Calculated properties

r2SCAN with HSE06 band edges predicts that Mo on As's site in CaMg(AsO4)F [C2/c] (in the growth that favours it most) has a defect formation energy at the valence band maximum (q = +1) of -3.29 eV, a defect formation energy at the valence band maximum (q = 0) of 1.25 eV and a defect formation energy at the valence band maximum (q = -1) of 7.24 eV.
r2SCAN gives orthorhombic La4CuSn8 [Pmm2, No. 25] an average volume per atom of 28.5 Å³/atom.
r2SCAN gives orthorhombic PtRh3Cu2Al10 [Amm2, No. 38] a calculated energy gap of 0.00 eV.
the Wannier-Mott model (on r2SCAN's masses and permittivity) predicts that rhombohedral HgCd2O3 [R-3m, No. 166] (remark: by the Wannier-Mott model) has a calculated excitonic binding energy entering the optical bandgap of 0.08 eV.
r2SCAN gives orthorhombic Ca5CuAu2 [Pbam, No. 55] a ħω_p of 2.94 eV, a Fermi velocity v_F (rms) of 4.25 ×10⁵ m/s, a product of resistivity and mean free path of 25.5 ×10⁻¹⁶ Ω m², a plasma frequency along the direction where it is lowest of 2.53 eV, a plasma frequency along the direction where it is highest of 3.31 eV and a resistivity–mean free path product along the best axis of 19.9 ×10⁻¹⁶ Ω m².
GW (G₀W₀@r2SCAN) predicts that orthorhombic Li8SnGeO8 [Amm2, No. 38] (+1.5% [010]/[001] shear strain) has a calculated energy gap of 5.99 eV.
r2SCAN+rVV10 predicts that NbNi2Te3 [P21/m] has a crystal density of 7.20 g/cm3, an E_hull (compound itself excluded from the hull) of -23 meV/atom, a cohesive energy (E_coh) of 4.44 eV/atom and a DOS(E_F) of 0.42 per eV per atom.
r2SCAN gives Ba2CaTeO6 [Fm-3m] a static k value of 17.1.
TPSS predicts that trigonal Al6NP4As [P3m1, No. 156] (remark: doubtful: it includes the strain energy of another functional's geometry) has a ΔE_f of -0.57 eV/atom.
revPBE+D3 predicts that CdSiP2 [I-42d] has a G (polycrystalline average) of 38.2 GPa, an E (polycrystalline average) of 99.8 GPa, a ν_iso of 0.305, a second-order elastic constant C11 of 126 GPa, a second-order elastic constant C12 of 63.7 GPa and a second-order elastic constant C13 of 71.6 GPa.
r2SCAN predicts that the monoclinic HfMo2O6 (100) surface [P2_1/c, No. 14] has a surface energy γ of 2.29 J/m^2.
r2SCAN gives orthorhombic YCoGa4 [Pmma, No. 51] a L* of 80, a CIELAB a* (+ red, − green) of 1, a color parameter b* of 0.00 and a chroma in the CIE L*a*b* colour space of 1.
r2SCAN predicts that orthorhombic Zr3RuCu [Cmcm, No. 63] has an ε_2 at 0.5 eV excluding the intraband (Drude) term of 82, an ε_2 at 0.75 eV excluding the intraband (Drude) term of 69, an ε_2 at 1 eV excluding the intraband (Drude) term of 52, an ε_2 at 1.25 eV excluding the intraband (Drude) term of 36, an ε_2 at 1.5 eV excluding the intraband (Drude) term of 33 and an ε_2 at 2 eV excluding the intraband (Drude) term of 24.
r2SCAN+rVV10 gives a platinum atom occupying a zinc lattice site (Pt_{Zn}) in hexagonal ZnTe [P6_422, No. 181] (1 in every 12 substituted) (remark: doubtful) a ΔE_sub of 1.32 eV.
r2SCAN gives the monoclinic Ba2YAlO5 (001) surface [P2_1/c, No. 14] (O termination above O and Ba, from the bulk band edges) a conduction band minimum below the vacuum level of 1.04 eV.
HSE06 + spin-orbit coupling gives conduction-band electrons in triclinic BaZnSn2F8 [P-1, No. 2] a thermopower at 300 K for a doping level of 1e+18 cm⁻³ of -589 μV/K, a thermopower at 300 K for a doping level of 1e+19 cm⁻³ of -392 μV/K, a thermopower at 300 K for a doping level of 1e+20 cm⁻³ of -210 μV/K and a thermopower at 300 K for a doping level of 1e+21 cm⁻³ of -92 μV/K.
r2SCAN gives the cubic Re3Ni (110) surface [Pm-3m, No. 221] (spin-unpolarized) a surface energy γ of 3.29 J/m^2.
In the lab, W2MnB2 (P4/mbm) shows a volume of 10.58 Å³/atom (diffraction). r2SCAN gives tetragonal W2MnB2 [P4/mbm, No. 127] an average volume per atom of 10.6 Å³/atom.
r2SCAN predicts that HfZrZnAl [I-4m2] has an ε_2 at 0.5 eV excluding the intraband (Drude) term of 56, an ε_2 at 0.75 eV excluding the intraband (Drude) term of 49, an ε_2 at 1 eV excluding the intraband (Drude) term of 36, an ε_2 at 1.25 eV excluding the intraband (Drude) term of 23, an ε_2 at 1.5 eV excluding the intraband (Drude) term of 20 and an ε_2 at 2 eV excluding the intraband (Drude) term of 18.
r2SCAN predicts that monoclinic Li2PaTaO6 [P2_1/c, No. 14] has a mean Bader atomic volume of lithium of 3.4 Å³, a mean Bader atomic volume of protactinium of 15.6 Å³, a mean Bader atomic volume of tantalum of 9.0 Å³ and a mean Bader atomic volume of oxygen of 14.6 Å³.
r2SCAN gives the rhombohedral Ti2RhN (11-20) surface [R-3m, No. 166] (4.4 Å thin film) a density of states within about 0.2 eV of the Fermi energy of 0.958 states/eV per atom.
r2SCAN predicts that cubic La2NiRh [Fm-3m, No. 225] has a ħω_p of 4.95 eV, a Fermi velocity v_F (rms) of 6.33 ×10⁵ m/s and a product of resistivity and mean free path of 12.9 ×10⁻¹⁶ Ω m².
rSCAN predicts that tetragonal Au2CdI4 [P-42m, No. 111] (remark: doubtful: it includes the strain energy of another functional's geometry) has a ΔE_f of -0.39 eV/atom.
HISS gives tetragonal LiAlS2 [I-42d, No. 122] a calculated smallest valence-to-conduction band gap at the same k-point of 5.014 eV.